Calculated properties

| formula | symmetry | system | method | remark | result | experiment |
|---|---|---|---|---|---|---|
| CoO$_2$H | Fdd2 | - | r2SCAN | - | total magnetic moment per atom 0.00 μB/atom | - |
| InPd$_2$Na | I4/mmm | - | r2SCAN, Reuss's bound at 300 K | - | r2SCAN Reuss-averaged bulk modulus at 300 K 86.5 GPa | - |
| rock-salt ZrN | - | - | AM05 | - | N(E) within ~0.2 eV of E$_F$ 0.321 states/eV per atom; ⟨v$_F$⟩ 10.57 10⁵ m/s; orientationally averaged unscreened plasma frequency 8.997 eV; ⟨ρλ⟩ (orientational average) 6.585 10⁻¹⁶ Ω m² | ZrN (Fm-3m): plasma energy 8.08 eV (film, Drude-Lorentz fit to a published dielectric function) |
| Mg3ZnO4 | I4/mmm | - | PBEsol | - | G$_H$ 109.3 GPa; VRH Young's modulus 268.9 GPa; C$_{11}$ 283.1 GPa; C$_{12}$ 105.2 GPa; C$_{13}$ 108.8 GPa | - |
| Sb$_2$Se$_2$Te | R3m | neutral antimony-on-tellurium antisite, +2% biaxial (0001) strain, 35-atom supercell, elemental reference states | revTPSS | doubtful: it includes the strain energy of another functional's geometry | formation enthalpy 0.71 eV | - |
| InRbClF$_3$ | Cmcm | - | r2SCAN with independent particles and HSE06's gap | - | high-frequency dielectric constant ε$_∞$ in the independent-particle approximation 2.32; Abbe number 52.3; spread of the absorption onset energy E$_{onset}$ between polarisations 0.62 eV; optical absorption coefficient α at 589 nm 0.00 per μm | - |
| BiSbSeTe$_2$ | - | isolated sheet | r2SCAN+rVV10 | - | calculated minimum direct band gap 1.239 eV | - |
| NaPH$_2$S$_4$ | Fdd2 | - | DD-r2SCANH | - | calculated band-gap energy 4.52 eV | - |
| zircon-type VLuO$_4$ | I4$_1$/amd | - | PBEsol | - | cell volume per atom 12.7 Å^3/atom | volume 12.80 Å³/atom (298 K, diffraction) |
| Cu$_3$OI | Pm-3m | - | PBEsol | - | cell volume per atom 14.4 Å^3/atom | - |
| VTiCsF$_6$ | Imma | - | r2SCAN | - | heat of formation -3.38 eV atom⁻¹ | - |
| AlGa$_3$N$_4$ | I-42m | - | PET-OMAD-S (machine-learned potential) | - | average lattice thermal conductivity at 300 K 103.2 W m-1 K-1; phonon thermal conductivity κ$_{ph}$ in the plane normal to c at 300 K 105.1 W m-1 K-1; κ$_L$,c(300 K) 99.48 W m-1 K-1; average lattice thermal conductivity of the isotopically pure crystal at 300 K 112.4 W m-1 K-1 | - |